Computed values

r2SCAN+U run on Sr₂NiWO₆ (space group C2/m, monoclinic) finished: field gradient Vzz (Sr) = -2.35 ×10²¹ V/m², field gradient's asymmetry (Sr) = 0.53, quadrupole coupling size (Sr) = 17.4 MHz, highest NQR line (Sr) = 2.83 MHz, field gradient Vzz (Ni) = -0.195 ×10²¹ V/m², field gradient's asymmetry (Ni) = 0.01
r2SCAN run on YCoIrSi₂ (space group I-4m2, tetragonal) finished: field gradient Vzz (Si) = -1.29 ×10²¹ V/m²
r2SCAN+rVV10 run on BiSn₄Se₅ (space group I4, tetragonal) finished: field gradient Vzz (Bi) = -57.5 ×10²¹ V/m², field gradient's asymmetry (Bi) = 0.00, quadrupole coupling size (Bi) = 587 MHz, highest NQR line (Bi) = 97.8 MHz, field gradient Vzz (Sn) = -3.57 ×10²¹ V/m², field gradient's asymmetry (Sn) = 0.18
r2SCAN+rVV10 run on LiTeO₂Cl (space group P2₁/m, monoclinic) finished: field gradient Vzz (Cl) = 6.67 ×10²¹ V/m², field gradient's asymmetry (Cl) = 0.22, quadrupole coupling size (Cl) = 13.2 MHz, highest NQR line (Cl) = 6.64 MHz
r2SCAN run on RuRh₄Pt₄ (space group I4/mmm, tetragonal) finished: field gradient Vzz (Ru) = 0.85 ×10²¹ V/m², field gradient's asymmetry (Ru) = 0.00, quadrupole coupling size (Ru) = 9.43 MHz, highest NQR line (Ru) = 2.83 MHz, field gradient Vzz (Rh) = -0.52 ×10²¹ V/m²
r2SCAN run on ZrVNi (space group Imma, orthorhombic) finished: field gradient Vzz (Zr) = -3.40 ×10²¹ V/m², field gradient's asymmetry (Zr) = 0.79, quadrupole coupling size (Zr) = 14.5 MHz, highest NQR line (Zr) = 3.97 MHz, field gradient Vzz (V) = 2.20 ×10²¹ V/m², field gradient's asymmetry (V) = 0.97
r2SCAN run on TlHgAlF₆ (space group Imma, orthorhombic) finished: field gradient Vzz (Tl) = 3.20 ×10²¹ V/m², field gradient Vzz (Al) = 2.09 ×10²¹ V/m², field gradient's asymmetry (Al) = 0.04, quadrupole coupling size (Al) = 7.41 MHz, highest NQR line (Al) = 2.22 MHz
r2SCAN+U run on LiCaCu₂Cl₆ (space group P-1, triclinic) finished: field gradient Vzz (Li) = -0.085 ×10²¹ V/m², field gradient's asymmetry (Li) = 0.44, quadrupole coupling size (Li) = 0.082 MHz, highest NQR line (Li) = 0.042 MHz, field gradient Vzz (Ca) = 0.91 ×10²¹ V/m², field gradient's asymmetry (Ca) = 0.34
r2SCAN run on Mn2RhS4 (space group Imma) finished: field gradient Vzz (Rh) = 1.58 ×10²¹ V/m², field gradient's asymmetry (Rh) = 0.60
r2SCAN run on Na₂YReN₄ (space group I2₁2₁2₁, orthorhombic) finished: field gradient Vzz (Y) = -8.68 ×10²¹ V/m², field gradient's asymmetry (Y) = 0.19, field gradient Vzz (Re) = -36.2 ×10²¹ V/m², field gradient's asymmetry (Re) = 0.08, quadrupole coupling size (Re) = 1697 MHz, highest NQR line (Re) = 508 MHz
r2SCAN+rVV10 run on Cs₂LiGaBi₂ (space group Ibam, orthorhombic) finished: field gradient Vzz (Cs) = -2.73 ×10²¹ V/m², field gradient's asymmetry (Cs) = 0.51, quadrupole coupling size (Cs) = 0.227 MHz, highest NQR line (Cs) = 0.047 MHz, field gradient Vzz (Li) = 0.084 ×10²¹ V/m², field gradient's asymmetry (Li) = 0.72
r2SCAN+rVV10 run on InBr (space group I4₁/amd, tetragonal) finished: field gradient Vzz (In) = -4.93 ×10²¹ V/m², field gradient's asymmetry (In) = 0.66, quadrupole coupling size (In) = 92.1 MHz, highest NQR line (In) = 14.8 MHz, field gradient Vzz (Br) = 0.51 ×10²¹ V/m², field gradient's asymmetry (Br) = 0.40 [experimental value: InBr (Cmcm): field gradient asymmetry = 0.58 (for In, give or take 0.08, at room temperature, by solid-state NMR, on a powder), quadrupole coupling = 67 MHz (for In, for ¹¹⁵In, at room temperature, by solid-state NMR, on a powder)]
r2SCAN run on Ba₂SrTaO₆ (space group C2/m, monoclinic) finished: field gradient Vzz (Ba) = -5.06 ×10²¹ V/m², field gradient's asymmetry (Ba) = 0.87, quadrupole coupling size (Ba) = 28.8 MHz, highest NQR line (Ba) = 16.1 MHz, field gradient Vzz (Sr) = -3.70 ×10²¹ V/m², field gradient's asymmetry (Sr) = 0.04
r2SCAN run on Zr₁₂Co₅Bi (space group Immm, orthorhombic) finished: field gradient Vzz (Bi) = -8.73 ×10²¹ V/m², field gradient's asymmetry (Bi) = 0.30, quadrupole coupling size (Bi) = 89.0 MHz, highest NQR line (Bi) = 14.7 MHz
r2SCAN run on EuNiAl₉ (space group P6₃/mmc, hexagonal) finished: field gradient Vzz (Eu) = -4.47 ×10²¹ V/m², field gradient's asymmetry (Eu) = 0.00, quadrupole coupling size (Eu) = 97.5 MHz, highest NQR line (Eu) = 29.3 MHz, field gradient Vzz (Ni) = 0.04 ×10²¹ V/m², field gradient's asymmetry (Ni) = 0.91
r2SCAN run on Sr₂TcO₄ (space group I4/mmm, tetragonal) finished: field gradient Vzz (Sr) = -4.23 ×10²¹ V/m², field gradient's asymmetry (Sr) = 0.01, quadrupole coupling size (Sr) = 31.2 MHz, highest NQR line (Sr) = 5.19 MHz, field gradient Vzz (Tc) = 0.31 ×10²¹ V/m², field gradient's asymmetry (Tc) = 0.13